DFT results

Measurements on PbTiO3 (P4mm) find a volume of 12.68 Å³/atom (298 K, diffraction). At the HSE level, lead titanate (PbTiO₃) (space group R3m) shows a cell volume per atom of 12.5 Å³ per atom.